Simulation summary

[r2SCAN+rVV10] K3Au3P2 in R-3m: mass density = 6.16 g cm⁻³, decomposition energy ΔEd (compound minus competing phases) = -42 meV/atom, crystal binding energy relative to isolated atoms = 3.20 eV/atom
[r2SCAN+rVV10] NaAuSe in Pnma: static k value = 9.6
[HSE06] Ba3PbNd8Pd4O20 in Pnc2: mass density = 7.76 g cm⁻³
[RPBE] wurtzite cuprous chloride: formation energy from the elements = -0.39 eV/atom [expt.: CuCl (zincblende, F-43m): formation enthalpy -134.7 kJ/mol, or -0.698 eV/atom (298 K)]
[PET-OMAD-S (machine-learned potential)] rutile MgF2 in P42/mnm (remark: without LO-TO splitting): ω_max(Γ) = 500 cm-1 [expt.: highest zone-centre phonon 515 cm⁻¹ (polarized Raman scattering at room temperature)]
[r2SCAN] Tm2UO6 in Immm: shear modulus = 85 GPa, Young's modulus E = 224 GPa
[r2SCAN+rVV10] TlPbPO4 in Pnma, (001) surface, against: CdTe: surface semilocal ionization energy = 5.83 eV, surface χ (semilocal DFT) = 1.92 eV
[HSE06] NaSnAs in P63mc: calculated energy gap = 0.65 eV [expt.: band gap 0.65 eV (powder, diffuse reflectance)]
[r2SCAN] ScW2Re3B4 in Pmmm: formation energy from the elements = -0.31 eV/atom
[r2SCAN] NaCu2NbS4 in P-42m: high-frequency dielectric constant = 4.81
[r2SCAN] RbP2N3F2 in P31m: mass density = 3.29 g cm⁻³, decomposition energy ΔEd (compound minus competing phases) = -30 meV/atom, crystal binding energy relative to isolated atoms = 4.47 eV/atom
[r2SCAN] Th2AuSb3 in P-4m2: total magnetic moment per atom = 0.00 μB per atom
[PBE+D3(BJ)] Ga2TeSe in P3m1: calculated energy gap = 0.18 eV [expt.: GaTe0.5Se0.5 (alloy, monoclinic, C2/m): band gap 1.8 eV (nanostructure, photoluminescence)]
[r2SCAN] RbCu2F6 in I41/amd: maximum local magnetic moment = 0.98 μ_B, spontaneous magnetization = 0.00 T, absolute value of the spin polarization at EF = 0.0 %, ferromagnetic stabilization energy relative to the lowest competing magnetic order = -41 meV per magnetic atom
[PBE] Rh3Au/Os(0001) under −1.5% strain at 150 °C and 10000 Pa (remark: counted from water less hydrogen): ΔE_O = 0.73 eV
[RPBE] CuGa in C2/m, (100) surface (remark: relaxed again to a volume 8% larger than its try's): DFT (RPBE) adsorption energy for H* = 0.11 eV, CH3 adsorption energy using the revised PBE functional of Hammer, Hansen and Nørskov = 0.63 eV, ΔE(*H) − ΔE(*CH3) (GGA-RPBE) = -0.52 eV
[r2SCAN] BeTi3N4 in R3m: average volume per atom = 9.2 Å^3/atom
[r2SCAN+rVV10] Th2Pd2Se in I4/mmm: formation energy from the elements = -1.25 eV/atom
[r2SCAN] NaMg2GaS4 in I-4: mass density = 2.44 g cm⁻³, decomposition energy ΔEd (compound minus competing phases) = 66 meV/atom, crystal binding energy relative to isolated atoms = 3.73 eV/atom
[r2SCAN] Ca(O2)2 in Cmmm: formation energy from the elements = -1.14 eV/atom
[r2SCAN] MgCd2ZnO4 in Pm: average electron effective mass = 0.19 m_e
[r2SCAN+D4] SiAsBr in P3m1: total magnetic moment per atom = 0.00 μB per atom
[Stillinger-Weber (force field)] wurtzite ZnSe in P63mc, +1.6% uniaxial strain along [0001], other dimensions held: strain energy Es = 1.919 meV/atom, uniaxial tensile stress (negative in compression) = 1.713 GPa
[r2SCAN] Ti6Ru9Sn4 in I-4: average volume per atom = 15.7 Å^3/atom
[HSE06] MgPdBr6 in R3: calculated energy gap = 1.92 eV
[r2SCAN+U] potassium iron trifluoride in Cmmm: total magnetic moment per atom = 0.00 μB per atom
[PBEsol] KNO2 in Imm2 (remark: without LO-TO splitting): ω_max(Γ) = 1332 cm-1
[r2SCAN+rVV10] LuBiTe in P4/nmm: bandwidth of hyperbolic dispersion = 1.38 eV, CIELAB chroma = 11, L* colour parameter = 64, CIELAB a* = 9, b* = -8, lowest plasma energy Ep over electric-field directions = 1.23 eV
[r2SCAN+rVV10] cesium tetrachloroaurate(III) in C2/c: mass density = 4.34 g cm⁻³, decomposition energy ΔEd (compound minus competing phases) = -54 meV/atom, crystal binding energy relative to isolated atoms = 2.85 eV/atom [expt.: density 4.118 g/cm³ (monoclinic)]
[PBE] C40 NbSi2 in P6422: formation energy from the elements = -0.56 eV/atom [expt.: formation enthalpy -138 kJ/mol, or -0.477 eV/atom (298 K)]
[r2SCAN+rVV10] Cs2AgCeCl6 in Fm-3m (remark: the magnetic order is undecided): maximum local magnetic moment = 0.99 μ_B, spontaneous magnetization = 0.04 T, ferromagnetic stabilization energy relative to the lowest competing magnetic order = 0.0 meV per magnetic atom
[r2SCAN] lithium azide in R-3m: mass density = 1.886 g cm⁻³, avg. NN distance rNN = 1.439 angstrom, lattice parameter a = 3.232 angstrom, length of lattice vector c = 14.29 angstrom, mean Li-site bond distance (CN = 6) = 2.221 angstrom [expt.: LiN3 (monoclinic, C2/m): density 1.83 g/cm³]